First-principles data

## CaRu2GaC in Cmcm
r²SCAN results
CIE L*: 77
a*: 3
b* coordinate in CIELAB colour space: 3
chroma in the CIE L*a*b* colour space: 4

## Li2TaO3 in C2/m
r²SCAN results
√⟨u²⟩ per Cartesian component for Li at 0 K: 0.096 Å
√⟨u²⟩ per Cartesian component for Ta at 0 K: 0.027 Å
√⟨u²⟩ per Cartesian component for O at 0 K: 0.054 Å

## (101)-oriented Mn$_3$Si$_4$ surface in I4/mmm, 8.5 Å slab
PBEsol+DMFT results
maximum long-time d-shell magnetic moment in the paramagnetic phase: 3.303 Bohr magnetons
largest equal-time local magnetic moment of any d shell: 3.486 Bohr magnetons

## Li3CuO3 in P42/mnm, electrons
HSE06+SOC results
thermoelectric power at 900 K and a carrier density of 1e+18 cm⁻³: -776 μV K⁻¹
thermoelectric power at 900 K and a carrier density of 1e+19 cm⁻³: -577 μV K⁻¹
thermoelectric power at 900 K and a carrier density of 1e+20 cm⁻³: -380 μV K⁻¹
thermoelectric power at 900 K and a carrier density of 1e+21 cm⁻³: -186 μV K⁻¹

## (101)-oriented InPt$_2$Hf$_2$Sb surface in I$\bar{4}$2d, terminated by half a layer of Pt over HfSb
r²SCAN results
E$_{surf}$: 1.85 J m⁻²

## (10$\bar{1}$0)-oriented SnAgLa$_3$S$_7$ surface in P6$_3$
r²SCAN results
E$_{surf}$: 0.60 J m⁻²

## ordered LaIn$_{0.5}$Ga$_{1.5}$ in Fmmm
r²SCAN results
principal EFG component V$_{zz}$ at the In site: -2.38 ×10²¹ V/m²
η$_Q$(In): 0.13
unsigned quadrupole coupling constant (QCC) of In: 44.3 MHz
highest-frequency In NQR line: 7.38 MHz

## In$_2$Zn$_2$MgO$_6$ in R3m
MACE-MPA-0 (machine-learned potential) results
average volume per atom: 13.3 Å^3/atom

## ZnPt$_2$Sr$_2$ in Immm
r²SCAN results
real part of the dielectric constant at a wavelength of 633 nm: -0.78
Im(ε) at 633 nm: 8.8

## B2 TbMg
PBEsol+U results
DOS within ~0.4 eV of E$_F$: 2.629 states/eV per atom
spin polarization near the Fermi level: -64.98 %
maximum spin magnetic moment on a single atom: 6.075 Bohr magnetons
measured: ordered moment 7.34 μB (for Tb, 4.2 K, neutron diffraction)

## ordered SnS$_{0.125}$Se$_{0.375}$Te$_{0.5}$ in R$\bar{3}$m
LDA results
calculated energy band gap: 0.00 eV

## Ga$_2$Sc$_5$Ge$_2$ in Cmce
r²SCAN results
number of 4s electrons per germanium atom in filled states: 1.5
occupied Ge 4s band center relative to the Fermi level: -8.23 eV
number of 4p electrons per germanium atom in filled states: 3.3
occupied Ge 4p band center relative to the Fermi level: -1.98 eV

## BiAc$_2$O$_2$ in Cmcm
r2SCAN+rVV10 results
calculated energy band gap: 0.00 eV

## RuCaBa$_2$O$_6$ in I4/m
PBEsol+DMFT results
remark: not the ground state
maximum long-time d-shell magnetic moment in the paramagnetic phase: 1.390 Bohr magnetons
largest equal-time local magnetic moment of any d shell: 2.078 Bohr magnetons
quasiparticle mass renormalization: 2.170

## Pt$_2$CdNa$_2$O$_6$ in C2/m
r²SCAN results
formation energy per atom: -1.12 eV per atom

## (11$\bar{2}$0)-oriented rhombohedral USrO$_4$ surface, 5.8 Å slab
r2SCAN+D3(BJ)-ATM results
valence band maximum below the vacuum level: 4.86 eV

## NbLi$_3$O$_4$ in I$\bar{4}$3m, lithium monovacancy (V$_{\mathrm{Li}}$)
r2SCAN with HSE06 band edges results
FWHM at room temperature of the luminescence from electron capture by a centre of charge 0: 0.81 eV

## ZnSc$_6$P$_2$S$_3$ in C2/m
r²SCAN results
number of 3p electrons per sulfur atom in filled states: 4.8
occupied S 3p band center relative to the Fermi level: -5.13 eV

## NbRh in P4/mmm
HSE06 results
remark: without LO-TO splitting
highest-frequency Γ mode without LO–TO splitting: 224 cm-1

## GaPtLi in P6$_3$/mmc
r²SCAN results
crystallographic density D$_x$: 11.25 g/cc
energy above the convex hull of competing phases: 88 meV/atom
cohesion energy: 4.03 eV per atom
Fermi-level density of states: 0.23 per eV per atom

## AgNaF$_2$ in R$\bar{3}$m
DSH results
calculated largest energy gap near the Fermi level: 5.662 eV
calculated energy separation between the highest filled and lowest empty states: 5.662 eV

## C$_{12}$H$_{20}$CuN$_{10}$O$_6$ in P$\bar{1}$
r2SCAN+rVV10 results
electron DOS mass m$_{de}$: 18 m_e
effective conduction band density of states (300 K): 2e+21 cm⁻³
spacing of the two lowest conduction bands in the spin channel of the CBM: 1.15 eV
ΔE from CBM to opposite-spin CBM: 1.16 eV
valence-band hole effective mass: 19 m_e
valence band DOS mass: 8.9 m_e

## HgCr2Se4 in Fd-3m
r2SCAN+D3 results
remark: D3 may have made this false
average volume per atom: 22.2 Å^3/atom

## ZnLa$_2$ in I4/mmm
r²SCAN results
La 5d contribution to N(E$_F$) in states per eV per La atom: 0.76
La 4f contribution to N(E$_F$) in states per eV per La atom: 0.089
Zn 3d contribution to N(E$_F$) in states per eV per Zn atom: 0.012